{"formula": "rhombohedral PdSrCl6", "sg": "R-3m", "xc": "r²SCAN+rVV10", "volume [Å³/atom]": 24.7}
{"formula": "monoclinic C10H16ClN", "sg": "P2_1", "xc": "r²SCAN+rVV10", "quadrupole coupling size (Cl) [MHz]": 4.80, "highest NQR line (Cl) [MHz]": 2.45}
{"formula": "monoclinic zirconium triselenide", "sg": "P2_1/m", "xc": "r²SCAN+D4", "volume [Å³/atom]": 24.4, "observed": "volume = 23.74 Å³/atom (diffraction)"}
{"formula": "rhombohedral ZrHSeBr", "sg": "R3m", "xc": "r²SCAN+rVV10", "formation energy [eV/atom]": -1.33}